Calculated properties

Ti3Mn3GeSi2 (space group P-62m) was studied in r²SCAN, where its Ti 3d electron count per atom (filled states) equals 3.0, its DOS-weighted average of E − EF over occupied Ti 3d states equals -1.79 eV, its Mn 3d electron count per atom (filled states) equals 5.7, its DOS-weighted average of E − EF over occupied Mn 3d states equals -2.73 eV, its Ge 4s electron count per atom (filled states) equals 1.4 and its DOS-weighted average of E − EF over occupied Ge 4s states equals -9.72 eV.
Pt7Ag3 (space group #38) was studied in r²SCAN, where its net magnetic moment μ equals 0.00 μB/atom.
Within r²SCAN+U+rVV10, MgMnSnCl6 (space group #163) is found to have a hole effective mass mh* in the (001) plane of 1.3 m_0 and a c-axis hole mass mh,c of 0.85 m_0.
Within r²SCAN+rVV10, C14H10O2N2Cl2 (space group #2) is found to have a C 2p electron count per atom (filled states) of 2.7, a normalized first moment of the occupied C 2p projected density of states about the VBM of -5.00 eV, a H 1s electron count per atom (filled states) of 0.7, a normalized first moment of the occupied H 1s projected density of states about the VBM of -6.29 eV, an O 2p electron count per atom (filled states) of 4.7 and a normalized first moment of the occupied O 2p projected density of states about the VBM of -3.35 eV.
Pb2Ti3O8 (space group #12) was studied in r²SCAN+U, where its bulk modulus K equals 76 GPa.
Hf6Zr3N (space group #36) was studied in r²SCAN+rVV10, where its rigidity modulus equals 67 GPa and its Young's modulus (Y) equals 170 GPa.
Within r²SCAN+rVV10, Cu3Bi (space group #164) is found to have an average Bader charge of Cu of -0.05 e and an average Bader charge of Bi of 0.16 e.
Hole-type charge carriers in Cs2PtCl4 (cesium tetrachloroplatinate) (space group #123) was studied in HSE06 + SOC (remark: The holes are so heavy that they may hop rather than move in bands, which the calculation assumes), where its maximum PF/τ at room temperature equals 3.6 ×10¹⁰ W/(m K² s), its maximum PF/τ at 600 K equals 4.6 ×10¹⁰ W/(m K² s) and its maximum PF/τ at 900 K equals 4.6 ×10¹⁰ W/(m K² s).
Within r²SCAN+rVV10, K8OI3Cl3 (space group #166) is found to have an electric field gradient (EFG) Vzz at oxygen nuclei of -0.105 ×10²¹ V/m², a quadrupole asymmetry parameter for oxygen of 0.00, an unsigned quadrupole coupling constant (QCC) of O of 0.065 MHz, a position of the highest-frequency peak in the oxygen NQR spectrum of 0.020 MHz, an electric field gradient (EFG) Vzz at iodine nuclei of 6.53 ×10²¹ V/m² and a quadrupole asymmetry parameter for iodine of 0.92.
Zr3FeZn2 (space group #65) was studied in r²SCAN, where its Zr 4d PDOS at EF (states/eV/Zr atom) equals 0.77, its Fe 3d PDOS at EF (states/eV/Fe atom) equals 0.38 and its Zn 3d PDOS at EF (states/eV/Zn atom) equals 0.015.
Within r²SCAN, LaY2Ag (space group P4/mmm) (remark: metallic, and in good metals electrons carry most of the heat) is found to have a ratio of bulk modulus to shear modulus of 1.81, a compressional wave velocity of 3.56 km s⁻¹, a transverse wave speed cT of 2.01 km s⁻¹, an average sound velocity of 2.24 km s⁻¹, a TD of 215 K and a minimum lattice thermal conductivity of 0.44 W/(m K).
Ba3Ag4Ga2 (space group #12) was studied in r²SCAN, where its Ga 4p electron count per atom (filled states) equals 2.9 and its DOS-weighted average of E − EF over occupied Ga 4p states equals -1.52 eV.
An interstitial H atom in Ta5Al3C (space group #193) was studied in r²SCAN, where its H binding energy (one added atom) equals -0.18 eV, its effective volume of one added hydrogen atom equals 1.8 Å3 and its ΔM_tot of the cell on adding one H atom equals 0.00 μ_B.
the tetragonal Sr4P2O(001)/tetragonal SnO2(100) interface was studied in r²SCAN+rVV10 with HSE06 band edges, where its hole barrier from Sr4P2O into SnO2 equals 2.55 eV and its electron barrier from SnO2 into Sr4P2O equals 1.61 eV.
Within r²SCAN+rVV10, Cs4PaNp3S12 (space group #229) is found to have an electric field gradient (EFG) Vzz at cesium nuclei of 0.30 ×10²¹ V/m², a quadrupole asymmetry parameter for cesium of 0.30, an unsigned quadrupole coupling constant (QCC) of Cs of 0.025 MHz and a position of the highest-frequency peak in the cesium NQR spectrum of 0.005 MHz.
In the lab, GaAlO3 (alloy, R-3c) shows a band gap of 6.45 eV (film, XPS energy-loss onset). GaAlO3 (space group #11) (lattice fixed to that of ScAlO3) was studied in mTASK, where its calculated Eg equals 4.68 eV.
Within r²SCAN, Sc4GaSiN2 (space group #187) is found to have a spectral reflectance R(λ) at 450 nm of 48 %, a spectral reflectance R(λ) at 550 nm of 53 %, a spectral reflectance R(λ) at 633 nm of 53 % and a spectral reflectance R(λ) at 650 nm of 53 %.
Within SCAN0, Cu2CdSiSe4 (space group Pmn21) (+2.25% shear strain between [100] and [001]) is found to have a calculated lowest direct bandgap of 2.441 eV.
HfTi2Pd4Sb4 (space group #121) (T = 300 K) was studied in r²SCAN, where its frequency below which phonons contribute 50% of κL equals 40 1/cm and its frequency below which phonons contribute 90% of κL equals 85 1/cm.
Bi2InS4Cl (space group #12) was studied in r²SCAN (remark: doubtful), where its direction-averaged hole mass mh (harmonic mean) equals 0.856 m_0.
Within HSE06, LaBiO2Te (space group #107) is found to have a calculated smallest direct band-gap energy Eg,dir of 1.79 eV, a calculated electronic band gap Eg with SOC included of 1.01 eV and a calculated minimum direct band gap with spin-orbit coupling of 1.16 eV.
Within r²SCAN, MoRhPt4 (space group C2/m) is found to have a ⟨ε2^inter⟩ (800–2500 nm) of 79.
Fd-3m ZrMo2(111) on Pnnm In4Te3(010), fit 2 was studied in r²SCAN+rVV10 with HSE06 band edges (remark: this method failed a lab check: a barrier's change between two metals on one substrate), where its φBn equals 0.145 eV and its φBp equals 0.322 eV.
Within GGA-PBEsol, Cu2Te (copper(I) telluride) (space group #194) is found to have a min. optical phonon freq. at Γ (imag. as negative) of -30.13 1/cm.
Within r²SCAN, Mn6CoRu (space group #65) is found to have an absorption cross section per particle volume (C_abs/V) for a small sphere immersed in water, 400 to 700 nm of 10 μm²/μm³ and an absorption cross section per particle volume (C_abs/V) for a small sphere immersed in water, 700 to 1350 nm of 4.2 μm²/μm³.
Interstitial Zr in La4Zr3O12 (space group P1) was studied in r²SCAN with HSE06 band edges, where its number of unpaired electrons per defect of charge +4 equals 0.00, its number of unpaired electrons per defect of charge +3 equals 1, its number of unpaired electrons per defect of charge +2 equals 2, its number of unpaired electrons per defect of charge +1 equals 3, its number of unpaired electrons per defect of charge 0 equals 2 and its number of unpaired electrons per defect of charge -1 equals 1.
Hg3BeSe4 (space group #121) was studied in r²SCAN+rVV10, where its bulk modulus K equals 59 GPa.
Within r²SCAN, NiPtAl2 (space group Fm-3m) is found to have a net magnetic moment μ of 0.00 μB/atom.
Zn2Br2ClF (space group #36) was studied in HSE06, where its calculated Eg equals 4.01 eV.
Within r²SCAN, LiSrP (space group #194) is found to have an ω_max of 447 1/cm, a highest longitudinal-optic mode frequency at the Brillouin zone centre of 447 1/cm, a mean vibrational frequency of 221 1/cm, a Debye temperature ΘD based on the mean phonon frequency ⟨ω⟩ of 424 K, a widest gap in the phonon density of states of 91 1/cm and a zero-point vibrational energy (ZPVE) of 41.1 meV per atom.
Within r²SCAN+U, PbCdCoO4 (space group #74) is found to have a me* of 0.28 m_0.
Within G0W0+BSE, C9H11NO3 (space group #1) (at 2 GPa) is found to have a binding energy E_bind of the lowest momentum-direct exciton of 1.286 eV, an energy of the lowest optically active exciton of 4.513 eV and a refractive index at λ = 589 nm from the Bethe–Salpeter equation of 1.783.